{"formula": "ScNb3Ru4", "sg": "P4/mmm", "xc": "r2SCAN meta-GGA", "volume [Å³/atom]": 15.8}
{"formula": "AuBiSr", "sg": "P63mc", "xc": "isotropic Eliashberg theory in PBEsol", "superconducting temperature by isotropic Eliashberg theory [K]": 0.0}
{"formula": "PtRhRu2", "sg": "I4/mmm", "xc": "WC+SOC", "density of states within about 0.2 eV of the Fermi level [states/eV per atom]": 1.207, "mean Fermi velocity [10⁵ m/s]": 4.593}
{"formula": "Cs2GeIF5", "sg": "P2", "xc": "r2SCANh", "energy of formation [eV/atom]": -2.62}
{"formula": "Cl3MnTl", "sg": "Pnma", "case": "transition: Néel", "xc": "r2SCAN+U fit to orders, Monte Carlo", "Néel temperature by the fit to orders [K]": 88, "observed": "Cl3MnTl (phase not stated): Néel temperature = 120 K (magnetometry)"}
{"formula": "O4Sn3", "sg": "C2/m", "xc": "optB86b-vdW", "volume [Å³/atom]": 16.6}
{"formula": "CdCuRa2", "sg": "Cmcm", "xc": "r2SCAN meta-GGA", "net moment [μB/atom]": 0.00}
{"formula": "BiCu2NaO4", "sg": "P4/mmm", "xc": "r2SCAN+rVV10", "density [g/cm³]": 7.38, "energy above competing phases [meV/atom]": 78, "cohesive energy [eV/atom]": 4.00}
{"formula": "LiTiVO4", "sg": "Imma", "case": "element: Li", "xc": "r2SCAN meta-GGA", "mean binding energy of Li in the voids [eV per atom]": 1.64, "mean voltage on filling with Li [V]": 1.64, "swelling on filling with Li [%]": -0.8, "Li atoms taken up per formula unit": 1, "energy above rivals once filled with Li [meV per atom]": 9}
{"formula": "hexagonal B2Mg", "xc": "MS2", "calculated band gap [eV]": 0.00, "observed": "band gap = 0 eV (a metal, no gap)"}
{"formula": "As2ILiO3", "sg": "P321", "xc": "r2SCAN+rVV10", "net moment [μB/atom]": 0.00}
{"formula": "F4O3V2", "sg": "P1", "xc": "r2SCAN+U", "calculated least direct gap [eV]": 2.75}
{"formula": "Mg2Al2Se4S", "sg": "P-3m1", "xc": "rev-vdW-DF2", "density [g/cm³]": 3.66, "energy above competing phases [meV/atom]": 32}
{"formula": "β-CSi", "case": "under an applied pressure of 6 GPa", "xc": "GLLB-SC", "hole mass (harmonic mean over directions) [m_e]": 0.516, "observed": "CSi (3C, F-43m) at ambient pressure: hole mass = 0.45 m_e"}
{"formula": "CuInSn2", "sg": "P-6m2", "xc": "DFT (PBE)", "remark": "doubtful", "mean Fermi velocity [10⁵ m/s]": 10.43}
{"formula": "alpha-AlLiO2", "case": "(0001)-plane biaxial strain: -1%", "xc": "SevenNet-0 (machine-learned potential)", "lowest optical phonon at the zone centre (negative if imaginary) [cm⁻¹]": 235.0}